With rVV10, we obtain for CoTeI (Pmmn) (+0.8% uniaxial strain parallel to [100]) (remark: without LO-TO splitting) a maximum zone-center phonon frequency (no LO-TO splitting) of 229 1/cm.

Calculations on CsInSe (Cmcm) with r2SCAN (remark: without LO-TO splitting) yield a maximum zone-center phonon frequency (no LO-TO splitting) of 176 1/cm.

With r2SCAN, we obtain for LaNi2Si (R-3m) (remark: without LO-TO splitting) a maximum zone-center phonon frequency (no LO-TO splitting) of 372 1/cm.

With r2SCAN+rVV10, we obtain for BaAgNbS4 (P21/m) (remark: has imaginary modes; without LO-TO splitting) a maximum zone-center phonon frequency (no LO-TO splitting) of 453 1/cm.

Calculations on BaPt4Ag (F-43m) with PBEsol (remark: without LO-TO splitting) yield a maximum zone-center phonon frequency (no LO-TO splitting) of 212 1/cm.

Calculations on Cu3Ag (Cmmm) with HSE06 (remark: without LO-TO splitting) yield a maximum zone-center phonon frequency (no LO-TO splitting) of 224 1/cm.

With HISS, we obtain for ScRhPt2 (P4/mmm) (-1% uniaxial strain parallel to [100]) (remark: without LO-TO splitting) a maximum zone-center phonon frequency (no LO-TO splitting) of 252 1/cm.

With HSE06, we obtain for Y3PtNi2 (P4/mmm) (remark: without LO-TO splitting) a maximum zone-center phonon frequency (no LO-TO splitting) of 179 1/cm.

Calculations on Ca2PtGaO6 (R-3) with PBEsol (remark: without LO-TO splitting) yield a maximum zone-center phonon frequency (no LO-TO splitting) of 721 1/cm.

With r2SCAN+rVV10, we obtain for WMoSe2S2 (P-3m1) (remark: without LO-TO splitting) a maximum zone-center phonon frequency (no LO-TO splitting) of 431 1/cm.

Calculations on ZnTe (P6422) (+0.75% uniaxial strain along [0001]) with r2SCAN (remark: without LO-TO splitting) yield a maximum zone-center phonon frequency (no LO-TO splitting) of 188 1/cm. In the lab, unstrained ZnTe (zinc blende, F-43m) shows a highest zone-centre phonon of 177 cm⁻¹ (single crystal, 300 K, off-resonance Raman).

Calculations on HgCd3S4 (Pmn21) with r2SCAN+rVV10 (remark: without LO-TO splitting) yield a maximum zone-center phonon frequency (no LO-TO splitting) of 299 1/cm.

With PBEsol, we obtain for CdAl4P4Te (R3m) (-1% uniaxial strain parallel to [11-20]) (remark: without LO-TO splitting) a maximum zone-center phonon frequency (no LO-TO splitting) of 443 1/cm.

With MACE-MPA-0 (machine-learned potential), we obtain for Fe2Pt3 (I4/mmm) (constrained to the Fe2Ni3 lattice) (remark: without LO-TO splitting) a maximum zone-center phonon frequency (no LO-TO splitting) of 386 1/cm.

With r2SCAN, we obtain for In2SnBi2 (C2/m) ((100)-plane biaxial strain: +0.5%) (remark: without LO-TO splitting) a maximum zone-center phonon frequency (no LO-TO splitting) of 112 1/cm.

With r2SCAN+rVV10, we obtain for Ba2SiSe2S2 (P21/m) (remark: without LO-TO splitting) a maximum zone-center phonon frequency (no LO-TO splitting) of 528 1/cm.

With r2SCAN+U, we obtain for MgMn4O8 (Pc) (remark: without LO-TO splitting) a maximum zone-center phonon frequency (no LO-TO splitting) of 672 1/cm.

Calculations on Cs3InF4 (R3m) with SevenNet-l3i5 (machine-learned potential) (remark: without LO-TO splitting) yield a maximum zone-center phonon frequency (no LO-TO splitting) of 248 1/cm.

With HSE06+D3(BJ), we obtain for 1T-TaSe2 (P-3m1) (+1.6% uniaxial strain along [11-20], other dimensions held) (remark: without LO-TO splitting) a maximum zone-center phonon frequency (no LO-TO splitting) of 285 1/cm.

Calculations on Pd5ZnAs (P4/mmm) (on the lattice of Pd5ZnP) with PET-OMat-S (machine-learned potential) (remark: without LO-TO splitting) yield a maximum zone-center phonon frequency (no LO-TO splitting) of 258 1/cm.

With PBEsol, we obtain for CaLaCeZn (I4/mmm) (remark: without LO-TO splitting) a maximum zone-center phonon frequency (no LO-TO splitting) of 160 1/cm.

With PET-OMAD-S (machine-learned potential), we obtain for HgTl2PbCl4 (C2/m) (remark: without LO-TO splitting) a maximum zone-center phonon frequency (no LO-TO splitting) of 192 1/cm.

With r2SCAN, we obtain for AgPbBr3 (Pm) ((001)-plane biaxial strain: -1.2%) (remark: without LO-TO splitting) a maximum zone-center phonon frequency (no LO-TO splitting) of 152 1/cm.

With PBEsol, we obtain for LaZnGe (P63/mmc) (remark: without LO-TO splitting) a maximum zone-center phonon frequency (no LO-TO splitting) of 246 1/cm.

With PBEsol, we obtain for Re3Si (Pm-3n) (remark: without LO-TO splitting) a maximum zone-center phonon frequency (no LO-TO splitting) of 303 1/cm.

With r2SCAN+U+rVV10, we obtain for CoAuF6 (P-1) (remark: without LO-TO splitting) a maximum zone-center phonon frequency (no LO-TO splitting) of 680 1/cm.

With r2SCAN, we obtain for MgMnTeO6 (P312) (remark: not the ground state; without LO-TO splitting) a maximum zone-center phonon frequency (no LO-TO splitting) of 700 1/cm.

Calculations on Sc3TaO7 (C2221) with r2SCAN (remark: has imaginary modes; without LO-TO splitting) yield a maximum zone-center phonon frequency (no LO-TO splitting) of 948 1/cm.

With GFN1-xTB (tight binding), we obtain for InGa3N4 (Pmm2) (remark: without LO-TO splitting) a maximum zone-center phonon frequency (no LO-TO splitting) of 486 1/cm.

With r2SCAN, we obtain for Ag2MgCr2O8 (Amm2) (remark: without LO-TO splitting) a maximum zone-center phonon frequency (no LO-TO splitting) of 962 1/cm.

With PET-OMat-S (machine-learned potential), we obtain for Ca2RuRhGe2 (P-4m2) (remark: without LO-TO splitting) a maximum zone-center phonon frequency (no LO-TO splitting) of 242 1/cm.

Calculations on HgZn3S2Te2 (P3m1) with SevenNet-l3i5 (machine-learned potential) (remark: without LO-TO splitting) yield a maximum zone-center phonon frequency (no LO-TO splitting) of 282 1/cm.